When the (110) surface of IrRhZnAl (F-43m) (6.3 Å film) is calculated with PBEsol+DMFT, the electronic heat capacity coefficient γ is 6.276 mJ/(mol K²).
We ran PBEsol+DMFT on Ti3S3Se2Te (R3) and found that its electronic heat capacity coefficient γ is 6.102 mJ/(mol K²).
We ran PBEsol+DMFT on IrTiTa2 (Fm-3m, no. 225) and found that its electronic heat capacity coefficient γ is 6.728 mJ/(mol K²).
When Rh8CoFe2 (C2/m, no. 12) is calculated with r2SCAN, the energy above hull is 57 meV/atom, the cohesive energy is 5.27 eV/atom, the states at Fermi level is 0.99 per eV per atom, the unenhanced Sommerfeld coefficient is 25.6 mJ/(mol K²) and the density is 11.24 g/cm³.
We ran PBEsol+DMFT on RuLaGe2 (P2_1/m, no. 11) and found that its electronic heat capacity coefficient γ is 3.696 mJ/(mol K²).
When CeB2C (R-3m) is calculated with r2SCAN, the isochoric heat capacity (50 K) is 9.2 J/(mol K), the isochoric heat capacity (100 K) is 24.4 J/(mol K), the isochoric heat capacity (200 K) is 49.6 J/(mol K), the isochoric heat capacity (298 K) is 65.6 J/(mol K), the isochoric heat capacity (600 K) is 86.4 J/(mol K) and the isochoric heat capacity (1000 K) is 94.4 J/(mol K).
We ran PBEsol+DMFT on Ni2CuAl (P4/mmm) and found that its electronic heat capacity coefficient γ is 2.364 mJ/(mol K²).
We ran PBEsol+DMFT on Rh3YB2 (P6/mmm, no. 191) and found that its electronic heat capacity coefficient γ is 5.700 mJ/(mol K²).
We ran r2SCAN on Co5AgS8 (F-43m, no. 216) and found that its energy above hull is 20 meV/atom, its cohesive energy is 4.05 eV/atom, its states at Fermi level is 0.32 per eV per atom, its unenhanced Sommerfeld coefficient is 10.4 mJ/(mol K²) and its density is 4.97 g/cm³.
We ran PBEsol on CdP2 (Pna2_1, no. 33) and found that its lowest optical phonon at the zone centre (negative if imaginary) is 55.87 cm⁻¹, its mean linear thermal expansion coefficient at 300 K is 6.079 10⁻⁶/K, its mean Grüneisen parameter at 300 K is 0.725, its heat capacity at constant pressure at 300 K is 65.91 J/(mol K) and its entropy at 298.15 K is 88.71 J/(mol K). Measurements on CdP2 (P43212) find a heat capacity of 68.19 J/(mol K) (300 K).
When Al2CdSeS3 (P1, no. 1) is calculated with r2SCAN, the isochoric heat capacity (50 K) is 42.0 J/(mol K), the isochoric heat capacity (100 K) is 84.7 J/(mol K), the isochoric heat capacity (200 K) is 133.0 J/(mol K), the isochoric heat capacity (298 K) is 152.6 J/(mol K), the isochoric heat capacity (600 K) is 168.7 J/(mol K) and the isochoric heat capacity (1000 K) is 172.2 J/(mol K).
When Ni3Si (Pmmn) is calculated with r2SCAN, the energy above hull is 34 meV/atom, the cohesive energy is 5.06 eV/atom, the states at Fermi level is 0.52 per eV per atom, the unenhanced Sommerfeld coefficient is 4.88 mJ/(mol K²) and the density is 8.13 g/cm³. Experimentally, Ni3Si (Pm-3m) has a density of 7.87 g/cm³.